Simulation summary

In experiments on ZnSnAs2 (I-42d), the transverse speed of sound is 2.49 km/s and the Debye temperature is 271 K (chalcopyrite). We ran revPBE on chalcopyrite zinc tin arsenide (space group I-42d, no. 122) and found that its longitudinal sound speed cl is 4.15 km/s, its transverse acoustic velocity is 2.40 km/s and its θD is 262 K.
In experiments on Fe2As (P4/nmm), the Debye temperature is 296 K (polycrystal, calorimetric, low-temperature specific heat). We ran rev-vdW-DF2 on tetragonal diiron arsenide (Fe2As) (space group P4/nmm, no. 129) and found that its longitudinal sound speed cl is 5.01 km/s, its transverse acoustic velocity is 2.20 km/s and its θD is 314 K.
We ran r2SCAN+rVV10 on a-B23.3Si8.8Y6.1O61.8 (remark: a learned potential made the glass) and found that its speed of sound (longitudinal) is 5.31 km/s and its S-wave velocity is 3.00 km/s.
We ran r2SCAN+rVV10 on a-Si24.9Ba10.9Al5.2B2.6O24.2N32.1 (remark: a learned potential made the glass) and found that its speed of sound (longitudinal) is 5.66 km/s and its S-wave velocity is 3.17 km/s.
We ran r2SCAN+rVV10 on amorphous Si63Ca14Zn12B11 oxide (remark: a learned potential made the glass) and found that its speed of sound (longitudinal) is 5.14 km/s and its S-wave velocity is 2.98 km/s.
When VO (Fm-3m) is measured, the Debye temperature is 614 K. When cubic vanadium monoxide is calculated with r2SCAN+rVV10, the longitudinal sound speed cl is 7.53 km/s, the transverse acoustic velocity is 4.18 km/s and the θD is 619 K.
In experiments on AgGaS2 (I-42d), the Debye temperature is 255 K (single crystal). When chalcopyrite silver gallium sulfide is calculated with revPBE, the longitudinal sound speed cl is 4.30 km/s, the transverse acoustic velocity is 2.18 km/s and the θD is 254 K.
Experiment gives LaIn3 (Pm-3m) a Debye temperature of 194 K (calorimetric, specific heat at 1.5-4.2 K). When LaIn3 (space group Pm-3m) is calculated with vdW-DF3-opt2, the longitudinal sound speed cl is 3.52 km/s, the transverse acoustic velocity is 1.96 km/s and the θD is 217 K.
Measurements on CsBi2 (Fd-3m) find a Debye temperature of 123 K (single crystal, calorimetric, low-temperature specific heat). When Laves phase CsBi2 is calculated with BLYP, the longitudinal sound speed cl is 2.09 km/s, the transverse acoustic velocity is 1.00 km/s and the θD is 95.2 K.
Measurements on LiPd2Ge (Fm-3m) find a Debye temperature of 244 K (from the heat capacity's T³ term, on a polycrystal). We ran vdW-DF3-opt2 on Heusler LiPd2Ge (space group Fm-3m) and found that its longitudinal sound speed cl is 4.41 km/s, its transverse acoustic velocity is 1.85 km/s and its θD is 241 K.
When Pb (Fm-3m) is measured, the longitudinal speed of sound is 1960 m/s (298 K, rolled), the transverse speed of sound is 690 m/s (298 K, rolled) and the Debye temperature is 105 K (0 K, from elastic constants). When Pb (space group Fm-3m) is calculated with MS2, the longitudinal sound speed cl is 2.41 km/s, the transverse acoustic velocity is 1.06 km/s and the θD is 113 K.
We ran r2SCAN+rVV10 on a-B15.8Si14Ge6.1O64 (remark: a learned potential made the glass; the cells have voids) and found that its speed of sound (longitudinal) is 4.34 km/s and its S-wave velocity is 2.63 km/s.